Simulation summary

fcc potassium by DFT-PBEsol → room-temperature resistivity 5.2 uOhm cm [lab value: K (Im-3m): resistivity = 6.15 μΩ cm (273 K)]
PtAg2 [P-3m1, #164] by DFT-PBEsol → room-temperature resistivity 3.2 uOhm cm
rock-salt lutetium monosulfide, +1.5% biaxial strain in the (001) plane by DFT-PBEsol → room-temperature resistivity 24.4 uOhm cm
CaPtBi [F-43m, #216] by DFT-r2SCAN → room-temperature resistivity 35.1 uOhm cm
211 MAX phase Ti2AlC, +3% biaxial strain in the (0001) plane by DFT-r2SCAN → room-temperature resistivity 13.0 uOhm cm [lab value: unstrained Ti2AlC (P63/mmc): resistivity = 36 μΩ cm (295 K)]
δ′-Ti2N [I41/amd] by DFT-r2SCAN → room-temperature resistivity 38.1 uOhm cm
SrPdGa3 [Cmcm, #63] by DFT-r2SCAN → room-temperature resistivity 21.9 uOhm cm
CsAu2 [P6/mmm, #191] by DFT-PBEsol (remark: doubtful) → room-temperature resistivity 15.0 uOhm cm
LaCo2B2 [I4/mmm], +3% uniaxial strain along [001] by DFT-PBEsol → room-temperature resistivity 21.9 uOhm cm [lab value: unstrained LaCo2B2 (I4/mmm): resistivity = 70 μΩ cm (polycrystal, 300 K, DC four-probe)]
Th2B3C2 [Cmmm, #65] by DFT-r2SCAN → room-temperature resistivity 20.6 uOhm cm
aluminum [Fm-3m, #225], -1.5% biaxial strain in the (001) plane by DFT-PBEsol (remark: doubtful: the k-mesh, or the interpolation on it, may be too coarse) → room-temperature resistivity 2.2 uOhm cm [lab value: unstrained Al (fcc, Fm-3m): resistivity = 2.7 μΩ cm (bulk)]
LaCu2Si2 [I4/mmm, #139] by DFT-PBEsol → room-temperature resistivity 11.9 uOhm cm